## Am<sub>3</sub>O<sub>6</sub>Rb<sub>2</sub> in C2/m, monoclinic
r2SCAN meta-GGA results
2p-projected electron count per O site in the occupied bands: 4.8
mean energy of the filled oxygen 2p states measured from the Fermi level: -3.78 eV

## Ag<sub>2</sub>ScZr in P4mm, tetragonal
r2SCAN meta-GGA results
volume-normalized absorption cross section of a small nanosphere in water (400–700 nm): 16 μm²/μm³
volume-normalized absorption cross section of a small nanosphere in water (700–1350 nm): 4.9 μm²/μm³

## AgBr<sub>5</sub>CdRb<sub>2</sub> in Cmc2<sub>1</sub>, orthorhombic
r²SCAN+rVV10 results
a-axis hole effective mass: 1.4 m_0
hole eff. mass (c direction): 1.8 m_0

## melt-quenched amorphous tantalum yttrium hafnium oxide (Ta<sub>0.58</sub>Y<sub>0.31</sub>Hf<sub>0.11</sub>O<sub>2.135</sub>)
r²SCAN+rVV10 results
remark: a learned potential made the glass
ε<sub>∞</sub>: 4.25
static relative permittivity: 22.1

## NiZn<sub>5</sub> in P-62m, hexagonal
r2SCAN meta-GGA results
colour parameter L*: 78
CIELAB a*: -4
CIE b*: -12
metric chroma C*<sub>ab</sub>: 12

## CeCmBr6 in Amm2
r²SCAN+rVV10 results
E<sub>hull</sub>: 6 meV per atom
cohesion energy: 4.29 eV/atom
ρ<sub>calc</sub>: 6.04 g cm⁻³
total moment μ<sub>tot</sub>: 0.00 μB per formula unit

## ZrZn2Al5 in I4/mmm
r2SCAN meta-GGA results
4d-projected local density of states at the Fermi level per eV per zirconium atom: 0.86
3d-projected local density of states at the Fermi level per eV per zinc atom: 0.019
3p-projected local density of states at the Fermi level per eV per aluminum atom: 0.25

## cadmium germanium phosphide chalcopyrite
optB88-vdW results
average volume per atom: 23.5 A^3/atom
expt.: volume = 22.15 Å³/atom (diffraction)

## zinc blende Ge<sub>0.5</sub>Si<sub>0.5</sub> in F-43m, cubic, Cd at the Ge position
r²SCAN with HSE06 band edges results
PL FWHM (300 K, electron capture, initial charge 0): 0.22 eV

## AsTeSe in C2/m
rev-vdW-DF2 results
ρ<sub>calc</sub>: 5.56 g cm⁻³
ΔE vs. competing phases: 48 meV per atom

## IrO<sub>6</sub>PtSr in P312, trigonal
r²SCAN shifted to the HSE06 gap results
static refractive index n(0): 2.70
high-frequency dielectric constant: 7.29
refractive index at a wavelength of 589 nm: 3.73
optical anisotropy Δn in the long-wavelength limit: 0.497
Δn at 589 nm: 2.181
E<sub>onset</sub> (direct absorption, α = 1/μm): 1.63 eV

## BaSiSr in Pnma, orthorhombic, at 600 K
r2SCAN meta-GGA results
lattice thermal conductivity along the a axis within a single 100 nm grain: 0.59 W/(m·K)
intragrain lattice thermal conductivity along b for a grain size of 100 nm: 0.61 W/(m·K)
lattice thermal conductivity along the c axis within a single 100 nm grain: 0.55 W/(m·K)

## BaMgS2, (001) film, about 9 Å thick (on the ordered crystal's own axes), with Sr for the outermost Ba
r2SCAN meta-GGA results
valence band maximum below the vacuum level: 4.85 eV

## GeHfZn<sub>2</sub> in P4/mmm, tetragonal
r2SCAN meta-GGA results
interband ε<sub>2</sub> at 0.5 eV: 19
interband ε<sub>2</sub> at 0.75 eV: 15
interband ε<sub>2</sub> at 1 eV: 14
interband ε<sub>2</sub> at 1.25 eV: 13
interband ε<sub>2</sub> at 1.5 eV: 14
interband ε<sub>2</sub> at 2 eV: 20

## LaS<sub>2</sub>Sc in R-3m, rhombohedral
r2SCAN meta-GGA results
density of states at the Fermi energy: 0.46 per eV per atom

## Hf<sub>3</sub>Si<sub>2</sub>/Cd<sub>2</sub>SeTe(001) stack
r2SCAN meta-GGA results
γ<sub>int</sub>: -0.0584 J/m^2

## C<sub>10</sub>H<sub>14</sub>O<sub>4</sub>Pt in P-1, triclinic, +1% biaxial strain in the (001) plane
HSE06+BSE results
lowest dipole-allowed exciton energy: 2.867 eV

## Os<sub>2</sub>Si<sub>2</sub>Y in I4/mmm, tetragonal
r2SCAN meta-GGA results
lattice parameter along the a axis: 4.168 Å
cell parameter along the c axis: 9.607 Å
ρ<sub>calc</sub>: 10.46 g cm⁻³
average nearest-neighbour interatomic distance: 2.541 Å
closest atom–atom distance: 2.382 Å
expt.: a = 4.135 Å (diffraction)

## As<sub>2</sub>BiS<sub>3</sub>Y<sub>6</sub> in C2/m, monoclinic
r2SCAN meta-GGA results
abs(C<sub>Q</sub>) for As: 15.2 MHz
frequency of the uppermost As NQR line: 7.61 MHz

## CaLa<sub>3</sub>Rh<sub>2</sub>Si<sub>6</sub> in P6/mmm, hexagonal
r2SCAN meta-GGA results
volume-normalized absorption cross section of a small nanosphere in water (400–700 nm): 14 μm²/μm³
volume-normalized absorption cross section of a small nanosphere in water (700–1350 nm): 6.0 μm²/μm³

## Ag<sub>3</sub>Al<sub>2</sub>B<sub>2</sub>NaS<sub>8</sub> in C2, monoclinic
MACE-MPA-0 (machine-learned potential) results
remark: doubtful: the cell and its end members may not have kept one structure
mixing energy relative to Ag<sub>2</sub>AlBS<sub>4</sub> and Na<sub>2</sub>AlBS<sub>4</sub> in the I-4 structure: 8.368 meV per atom

## FeCoGa2 in P4/mmm
r2SCAN meta-GGA results
3d-projected electron count per Fe site in the occupied bands: 6.9
mean energy of the filled iron 3d states measured from the Fermi level: -2.42 eV
3d-projected electron count per Co site in the occupied bands: 8.0
mean energy of the filled cobalt 3d states measured from the Fermi level: -1.96 eV
4s-projected electron count per Ga site in the occupied bands: 1.1
mean energy of the filled gallium 4s states measured from the Fermi level: -7.76 eV

## Al<sub>2</sub>InN<sub>7</sub>Sc<sub>4</sub> in R-3m, rhombohedral
SevenNet-0+D3(BJ) (machine-learned potential) results
second-order elastic constant C<sub>44</sub>: 119.2 GPa
Hill-averaged Poisson ratio: 0.302
longitudinal acoustic velocity (polycrystalline average): 8.770 km/s
v<sub>t</sub> (polycrystal): 4.671 km/s
Debye temperature from elastic wave velocities: 709.7 K

## Ag<sub>2</sub>Al<sub>2</sub>Sr in I4/mmm, tetragonal
r2SCAN meta-GGA results
colour parameter L*: 88
CIELAB a*: -3
CIE b*: 10
metric chroma C*<sub>ab</sub>: 10

## AuNi<sub>2</sub>Sr<sub>2</sub> in Immm, orthorhombic
r2SCAN meta-GGA results
bulk modulus under hydrostatic loading: 61.2 GPa

## film of hexagonal La(0001) on monoclinic NbAs<sub>2</sub>(001)
r²SCAN+rVV10 results
ideal work of separation (W<sub>sep</sub>): 3.81 J/m^2
closest atomic contact across the interface: 2.77 Å
work function difference (La minus NbAs<sub>2</sub>): -2.00 eV

## melt-quenched amorphous Ta<sub>2</sub>O<sub>5</sub>, Os at the Ta position, mean over sites
HSE06 hybrid DFT results
remark: this method missed its lab check; a learned potential made the glass; often inside a band
vertical trap level above the valence band edge for q = -2 → -3: 4.94 eV
E<sub>c</sub> − E<sub>vert</sub>(-2→-3): -0.05 eV

## Ca2AgZnN in P21/m
r2SCAN meta-GGA results
3d-projected local density of states at the Fermi level per eV per calcium atom: 0.27
4d-projected local density of states at the Fermi level per eV per silver atom: 0.016
3d-projected local density of states at the Fermi level per eV per zinc atom: 0.006
2p-projected local density of states at the Fermi level per eV per nitrogen atom: 0.15

## AuLiO<sub>2</sub>Te<sub>2</sub>Y<sub>2</sub> in P-4m2, tetragonal
MACE-MPA-0 (machine-learned potential) results
frequency of the lowest Γ-point optical mode (negative values denote imaginary frequencies): 34.92 1/cm

## Ba<sub>2</sub>BrO<sub>3</sub>Tl in P4/nmm, tetragonal
r2SCAN meta-GGA results
Bader volume averaged over Tl sites: 15.9 Å3
Bader volume averaged over Ba sites: 25.0 Å3
Bader volume averaged over Br sites: 35.5 Å3
Bader volume averaged over O sites: 15.6 Å3

## Al<sub>7</sub>Au<sub>4</sub>Sr<sub>3</sub> in C2/m, monoclinic
r2SCAN meta-GGA results
5d-projected electron count per Au site in the occupied bands: 9.6
mean energy of the filled gold 5d states measured from the Fermi level: -5.43 eV
3p-projected electron count per Al site in the occupied bands: 2.5
mean energy of the filled aluminum 3p states measured from the Fermi level: -3.06 eV

## rhombohedral GeTe(11-20) on top of rhombohedral CdCl<sub>2</sub>(0001)
r²SCAN+rVV10 with HSE06 band edges results
band offset VBM(GeTe) − VBM(CdCl<sub>2</sub>): 4.12 eV
band offset CBM(GeTe) − CBM(CdCl<sub>2</sub>): -0.0341 eV